Calculated properties

1. trirutile MgTa₂O₆, biaxially strained by -1.5% in the (001) plane: DFT-LDA theoretical energy band gap 2.9 eV; vs experiment: unstrained MgTa2O6 (P42/mnm): band gap 4.28 eV (absorption edge in optical transmission)
2. C₁₁H₁₂Cl₂N₂OS₂ (P-1): r²SCAN+rVV10 2p orbital population per C atom (occupied states) 2.7, occupied C 2p band centre relative to the VBM -5.33 eV, 1s orbital population per H atom (occupied states) 0.7, occupied H 1s band centre relative to the VBM -5.64 eV, 2p orbital population per O atom (occupied states) 4.6, occupied O 2p band centre relative to the VBM -3.15 eV
3. alpha-Ag₃VO₄: r²SCAN + SOC (remark: The undoped crystal's own electrons and holes change the coefficient by 10 μV/K or more up to 10¹⁸ per cm³ at 900 K, and the second set's often at heavier doping and lower temperature too. Those values hang on the gap, and on giving electrons and holes the same relaxation time. r2SCAN usually makes a gap too narrow. HSE06 gives these bands a gap of 2.03 eV) intrinsic σ/τ along the most conductive axis at 600 K 0.00028 ×10¹⁸ per Ω m s, intrinsic σ/τ along the most conductive axis at 900 K 0.019 ×10¹⁸ per Ω m s, σ/τ (no doping, second principal direction, T = 600 K) 9.9e-05 ×10¹⁸ per Ω m s, σ/τ (no doping, second principal direction, T = 900 K) 0.0070 ×10¹⁸ per Ω m s, relaxation-time-normalized conductivity at 600 K (undoped, third-highest principal value) 8e-05 ×10¹⁸ per Ω m s, relaxation-time-normalized conductivity at 900 K (undoped, third-highest principal value) 0.0058 ×10¹⁸ per Ω m s
4. SrPtGa6 (P4/mmm): r2SCAN meta-GGA optical dielectric constant (real part, 633 nm) -5.1, imaginary dielectric function ε_2(633 nm) 19
5. YSc3BN5 (Imm2): GW (G0W0 from HSE06) 50th-percentile optical transition energy 4.063 eV
6. Ir2 Si1 (Fm-3m), spin-orbit: if heavy: the Boltzmann equation for a metal (on r²SCAN's electron-phonon coupling, with PBEsol's spin-orbit correction) resistivity due to electron-phonon scattering at 300 K 9.06 μΩ cm, r2SCAN electron-phonon resistivity at 300 K in the lowest-resistivity direction, including any SOC correction 9.06 μΩ cm, ratio of worst-direction to best-direction resistivity in r2SCAN, after any SOC correction 1.00, electron MFP at 300 K (r²SCAN, incl. SOC correction if any) 6.6 nm, electron Drude lifetime τ_D at T = 300 K from r2SCAN, with spin–orbit correction if any 7.9 fs, 300 K resistivity of 8-nm-wide square nanowires from r2SCAN, corrected for spin-orbit interaction where applicable 15.2 μΩ cm
7. Cs2LaBiTe4 (P2/m): r2SCAN meta-GGA (remark: without LO-TO splitting) highest phonon wavenumber at q = 0 (without LO–TO splitting) 137 1/cm
8. Cr1 Si2 (I4/mmm): r2SCAN meta-GGA density of states at the Fermi level 0.054 per eV per atom
9. Cd1 Te1, r2SCAN+rVV10 optimized structure: PBEsol-1/2 theoretical energy band gap 1.9 eV; vs experiment: band gap 1.5 eV (zinc blende)
10. Cs1 H3 Mg1 (R-3m), copper interstitial defect: r²SCAN with HSE06 band edges (3+/+) defect level above the top of the valence band 0.41 eV, (3+/+) defect level below the bottom of the conduction band 3.26 eV, (+/0) defect level above the top of the valence band 3.46 eV, (+/0) defect level below the bottom of the conduction band 0.22 eV
11. Co1 Cr2 Ni1 (Pmmm): r2SCAN meta-GGA (remark: metallic, and in good metals electrons carry most of the heat) Pugh's ratio B/G 1.43, longitudinal sound velocity v_L 5.55 km/s, speed of sound (transverse waves) 3.34 km/s, average sound velocity 3.69 km/s, Debye temperature 483 K, minimum lattice thermal conductivity 1.3 W/m·K
12. Al8 C3 N4 (R-3m): r2SCAN meta-GGA volume 11 Å3/atom; vs experiment: volume 10.93 Å³/atom (diffraction)
13. MgTiRuRh (F-43m): r2SCAN meta-GGA interband part of Im ε(ω) at a photon energy of 0.5 eV 50, interband part of Im ε(ω) at a photon energy of 0.75 eV 34, interband part of Im ε(ω) at a photon energy of 1 eV 13, interband part of Im ε(ω) at a photon energy of 1.25 eV 12, interband part of Im ε(ω) at a photon energy of 1.5 eV 25, interband part of Im ε(ω) at a photon energy of 2 eV 17
14. Ag1 Ge1 Na3 Te4 (P-43n), (111) slab: r²SCAN+rVV10 (remark: perhaps lowered by a distortion) surface energy σ 0.4 J/m2
15. SrSc2O2 (I4/mmm): r2SCAN meta-GGA enthalpy of formation -2.5 eV per atom
16. YIrCuSi2 (I-4m2): r2SCAN meta-GGA interband part of Im ε(ω) at a photon energy of 0.5 eV 54, interband part of Im ε(ω) at a photon energy of 0.75 eV 50, interband part of Im ε(ω) at a photon energy of 1 eV 42, interband part of Im ε(ω) at a photon energy of 1.25 eV 27, interband part of Im ε(ω) at a photon energy of 1.5 eV 16, interband part of Im ε(ω) at a photon energy of 2 eV 11
17. Ca1 O6 Ta1 U1 (P-31c): r²SCAN+U magnitude of m_s(U) with SOC 0.83 μ_B, net spin moment with SOC 0.93 μB per formula unit
18. Ga1 Mg1 Sc2 (P4/mmm): PET-OMat-S (machine-learned potential) (remark: doubtful: it relaxed to a cell whose proportions differ from the given one's by over 8%) min. optical phonon freq. at Γ (imag. as negative) 96.64 1/cm
19. BaNiCuZn (R3m): r2SCAN meta-GGA 3d orbital population per Zn atom (occupied states) 10, barycentre of the filled part of the Zn 3d band referenced to the Fermi energy -7.28 eV
20. AlGaN₂(010) [wurtzite (10-10)]/Cu₃AsS₄(110) heterointerface: r²SCAN+rVV10 with HSE06 band edges barrier height for holes going from AlGaN₂ to Cu₃AsS₄ -1.51 eV, barrier height for electrons going from Cu₃AsS₄ to AlGaN₂ 1.91 eV
21. CoPdTe4 (P2/m): r²SCAN+rVV10 stiffness matrix element C11 57.3 GPa, stiffness matrix element C12 34.5 GPa, stiffness matrix element C13 31.9 GPa, stiffness matrix element C22 124 GPa, stiffness matrix element C23 52.3 GPa, stiffness matrix element C33 137 GPa
22. Ag1 Au6 Pd1 (Amm2): r2SCAN meta-GGA Pd 4d contribution to N(E_F) in states per eV per Pd atom 0.32, Ag 4d contribution to N(E_F) in states per eV per Ag atom 0.033, Au 5d contribution to N(E_F) in states per eV per Au atom 0.10
23. Ru2Ge3 (Pbcn): r2SCAN meta-GGA r.m.s. amplitude of vibration of ruthenium parallel to the a axis at 298 K 0.055 angstrom, square root of the b-axis mean-square displacement of Ru at 298 K 0.056 angstrom, u_rms,∥c(Ru, 298 K) 0.053 angstrom, r.m.s. amplitude of vibration of germanium parallel to the a axis at 298 K 0.077 angstrom, square root of the b-axis mean-square displacement of Ge at 298 K 0.081 angstrom, u_rms,∥c(Ge, 298 K) 0.072 angstrom
24. O4 Sb1 Sc1 (Cmmm): r2SCAN meta-GGA theoretical energy band gap 2.4 eV